Formula & Space group & Case & Theory & Energy of formation [eV per atom] & measured \\
\hline
Si(NH3)H2I2 & No. 31 & - & r2SCAN+D4 & -0.3 & - \\
Ti2InB2 & No. 187 & - & r2SCAN+rVV10 & -0.8 & - \\
Tb2TeO6 & No. 162 & - & DFT-r2SCAN & -2.6 & - \\
K4As4O9 & No. 6 & - & DFT-r2SCAN & -1.7 & - \\
cadmium germanium phosphide & No. 33 & - & DFT-r2SCAN & -0.2 & CdGeP2 (I-42d): formation enthalpy -97.2 kJ/mol, or -0.252 eV/atom \\
Ca2WPN5 & No. 3 & - & DFT-PBEsol & -1.0 & - \\
potassium molybdate & No. 12 & - & DFT-r2SCAN & -2.3 & formation enthalpy -1498 kJ/mol (298.15 K) \\
LaAlSiH & No. 156 & - & DFT-r2SCAN & -0.6 & - \\
RbAgHfF6 & No. 9 & - & DFT-r2SCAN & -3.2 & - \\
NbCoB2 & Pnma & - & DFT-r2SCAN & -0.6 & - \\
K2PoI6 & No. 225 & - & r2SCAN+rVV10 & -0.9 & - \\
Cu2ZnGa2S5 & No. 20 & non-spin-polarized & DFT-r2SCAN & -0.8 & - \\
PbSnS2 & No. 166 & - & DFT-r2SCAN & -0.5 & - \\
V3NiPt2 & No. 123 & - & DFT-r2SCAN & -0.5 & - \\
CsNa2Pb2Cl7 & P4/mmm & - & DFT-r2SCAN & -1.7 & - \\
HfSiC2 & No. 160 & - & DFT-PBEsol & 0.0 & - \\
tetragonal barium tungstate & - & - & DFT-r2SCAN & -2.9 & formation enthalpy -407.7 kcal/mol, or -2.947 eV/atom (298 K) \\
Nb2FeH2 & I4/mmm & - & DFT-r2SCAN & -0.1 & - \\
InGaS & No. 164 & - & r2SCAN+rVV10 & -0.4 & - \\
jadeite (NaAlSi2O6) & No. 15 & - & DFT-PBEsol & -2.8 & formation enthalpy -719.87 kcal/mol (jadeite, 298 K) \\
Cs3ScSb2 & No. 72 & - & DFT-r2SCAN & -0.8 & - \\
KYBeSe3 & Cmcm & - & r2SCAN+rVV10 & -1.6 & - \\
Ti2Br & P-3m1 & - & rev-vdW-DF2 & -0.4 & - \\
KLiBeF4 & No. 143 & - & DFT-r2SCAN & -3.3 & - \\
Tm2NiPd3Sn2 & No. 224 & - & DFT-r2SCAN & -0.8 & - \\
KMo2F7 & No. 225 & - & DFT-HSE06 & -2.3 & - \\
LaPS4 & No. 14 & - & r2SCAN+rVV10 & -1.3 & - \\
LiYSe2 & No. 166 & - & r2SCAN+rVV10 & -2.0 & - \\
TiSi3Ru4 & No. 229 & - & PET-OMAD-S (machine-learned potential) & -0.8 & - \\
Fe5CoGa2 & No. 38 & - & DFT-r2SCAN & -0.1 & - \\
RbSbOF4 & P-1 & - & DFT-r2SCAN & -2.6 & - \\
Li4Cr2H13 & No. 1 & - & DFT-r2SCAN & -0.2 & - \\